DFT results

r²SCAN+SOC gives SnCu3 [P63/mmc, hexagonal] an atomic volume of 14.1 Å3/atom. In the lab, SnCu3 (Cmcm) shows a volume of 14.27 Å³/atom (293 K, diffraction).

DFT-r2SCAN gives YbCoC2 [Amm2] an atomic volume of 11.7 Å3/atom.

SevenNet-l3i5+D3(BJ) (machine-learned potential) gives ZnHg3S2Te2 [P3m1, trigonal] an atomic volume of 28.6 Å3/atom.

DFT-r2SCAN gives Cs3RbPb5PoC4O12F4 [R3m, rhombohedral] an atomic volume of 19.4 Å3/atom.

DFT-r2SCAN gives Ta5C3P2 [R-3m] (+1.5% uniaxial strain along [0001]) an atomic volume of 13.0 Å3/atom.

Stillinger-Weber (force field) gives Cd3Hg2S4Se [R3m, rhombohedral] ((0001) plane strained biaxially by +2%) an atomic volume of 26.2 Å3/atom.

mBEEF predicts that Ca4As2ClI [R-3m, rhombohedral] has an atomic volume of 29.8 Å3/atom.

r²SCAN+U gives Cr3B7O13F [F-43c, cubic] an atomic volume of 9.2 Å3/atom.

SG4 predicts that Au4Ta [I4/m, tetragonal] has an atomic volume of 16.9 Å3/atom.

DFT-PBEsol predicts that PtPd2NiV8 [C2/m, monoclinic] has an atomic volume of 13.2 Å3/atom.

PET-OMat-S (machine-learned potential) gives SnCu2BaS4 [I222, orthorhombic] an atomic volume of 24.9 Å3/atom.

DFT-r2SCAN predicts that CrY6Si2S14 [P1, triclinic] has an atomic volume of 20.7 Å3/atom.

DFT-r2SCAN gives ScRbO2 [P212121, orthorhombic] an atomic volume of 18.8 Å3/atom. As measured, ScRbO2 (P63/mmc) has a volume of 14.63 Å³/atom (diffraction).

PET-OMAD-S (machine-learned potential) gives Cu3K3Sb2 [R-3m, rhombohedral] an atomic volume of 27.0 Å3/atom.

r²SCAN+SOC gives fluorite-type Sn2Pt an atomic volume of 22.6 Å3/atom. Experimentally, it has a volume of 22.19 Å³/atom (diffraction).

DFT-PBEsol gives Zr2MoHf3C2N4 [Amm2, orthorhombic] an atomic volume of 11.6 Å3/atom.

DFT-r2SCAN predicts that K2CuFe2S4H [Aem2, orthorhombic] has an atomic volume of 19.7 Å3/atom.

DFT (LDA) predicts that CdI2-type HfSe2 has an atomic volume of 23.1 Å3/atom.

DFT-r2SCAN predicts that Ru2FeLa2 [Immm, orthorhombic] has an atomic volume of 21.2 Å3/atom.

r²SCAN+rVV10 gives Tl2Cs3Cl9 [R-3c, rhombohedral] an atomic volume of 30.3 Å3/atom. Measurements on it find a volume of 30.89 Å³/atom (diffraction).

PET-OMat-S (machine-learned potential) predicts that Pt3Ru4 [Imm2, orthorhombic] has an atomic volume of 14.5 Å3/atom.

DFT-r2SCAN predicts that Ga4SbAs3 [Cmc21, orthorhombic] has an atomic volume of 24.2 Å3/atom.

BLYP gives CaIrPd [Imma] an atomic volume of 19.5 Å3/atom.

r²SCAN+U predicts that CoLiGeO4 [Imma, orthorhombic] has an atomic volume of 9.3 Å3/atom.

MS1 gives Ir2ZrSi2 [I4/mmm, tetragonal] an atomic volume of 15.3 Å3/atom.

PET-OMAD-S (machine-learned potential) gives Al8Ir [I4/mmm, tetragonal] an atomic volume of 15.3 Å3/atom.

r²SCAN+rVV10 gives Cs2PS5 [P-1, triclinic] an atomic volume of 30.6 Å3/atom.

DFT-r2SCAN predicts that PdRu2La4 [Fdd2, orthorhombic] has an atomic volume of 26.5 Å3/atom.

DFT-r2SCAN gives Mn6TbGe6 [P6/mmm, hexagonal] an atomic volume of 14.6 Å3/atom.

LAK gives In5GaP5As [P3m1] an atomic volume of 26.3 Å3/atom.

DFT-r2SCAN predicts that AlNiBa2N3 [Cmcm, orthorhombic] has an atomic volume of 18.3 Å3/atom.

DFT-r2SCAN predicts that CaAgAu2 [Cmcm] has an atomic volume of 20.2 Å3/atom.